Simulation summary

[r2SCAN shifted to the HSE06 gap] C-type AlP₃O₉ (space group Cc, No. 9): onset of direct absorption at 1 per μm = 8.83 eV, calculated onset above band gap = 0.84 eV, onset of direct absorption at 10 per μm = 9.76 eV, direct absorption at 589 nm = 0.00 per μm, efficiency of an ideal solar cell 0.5 μm thick by direct absorption = 0.0 %
[r2SCAN+rVV10] rhombohedral TlYCl₆ (space group R-3, No. 148): mean electron mass = 1.50 electron masses
[r2SCAN+U] spinel Li₂NiGe₃O₈: mean spins with what they induce (Ni) = 2 μB
[r2SCAN+rVV10] monoclinic TiSnWO₇ (space group P2₁/c, No. 14): bulk modulus = 107 GPa
[optB88-vdW] orthorhombic Cu₂IrAg (space group Pmmm, No. 47): density of states within about 0.2 eV of the Fermi level = 0.936 states/eV per atom, mean Fermi velocity = 3.360 10⁵ m/s
[r2SCAN] monoclinic NiIr₃Si₂ (space group P2₁/m, No. 11), (013) facet, spin polarisation off: work function = 5.18 eV
[r2SCAN+rVV10] SrCaCr2O8 (space group I-4m2), neutral Cr vacancy (site 1 of 2), 36-atom cell, from the pure elements: defect formation energy = 15.44 eV
[HSE06] orthorhombic La₂Cu₂AlInGa₄ (space group Pmm2, No. 25), +0.75% equibiaxial strain in (100): density of states within about 0.2 eV of the Fermi level = 0.228 states/eV per atom, energy relative to the unstrained cell = 1.202 meV/atom, mean in-plane stress, positive in tension = 1.296 GPa
[r2SCAN] RbBe2F5 (space group C2), at 300 K: median speed (heat carriers along the best direction) = 1.6 km/s
[LDA] monoclinic BaSrGeS₄ (space group P2₁/m, No. 11) (remark: doubtful: it includes the strain energy of another functional's geometry): energy of formation = -1.57 eV per atom
[r2SCAN] wurtsalt ZnZrN₂, (10-11) facet: surface energy = 1.40 J/m²
[LDA+U] trigonal Ba₃HfSn₂O₉ (space group P-3m1, No. 164): volume = 13.7 Å³ per atom
[r2SCAN+U] trigonal RbCdPuBr₆ (space group P-31c, No. 163): field gradient Vzz (Rb) = -1.20 ×10²¹ V/m², field gradient's asymmetry (Rb) = 0.20, quadrupole coupling size (Rb) = 3.87 MHz, highest NQR line (Rb) = 1.95 MHz, field gradient Vzz (Cd) = -0.46 ×10²¹ V/m², field gradient's asymmetry (Cd) = 0.83
[r2SCAN] kusachiite (Bi₂CuO₄): volume = 15.1 Å³ per atom [measured: volume 15.03 Å³/atom (290 K, diffraction)]
[r2SCAN+U] triclinic Li₂MnO₂F (space group P-1, No. 2): energy above hull = 20 meV/atom, density = 3.74 g/cm³
[r2SCAN+rVV10 with HSE06 band edges] Ba3In2P4 (space group C2/c), interstitial In (remark: further charges may be stable): zero phonon line (electron capture at charge +3) = 1.15 eV, relaxation energy (electron capture at charge +3) = 0.29 eV, mean phonon energy (electron capture at charge +3) = 24 meV, lower bound on the Huang Rhys factor (electron capture at charge +3) = 12.2, classical barrier to nonradiative capture (electron capture at charge +3) = 0.64 eV, emission peak if radiative (electron capture at charge +3) = 0.86 eV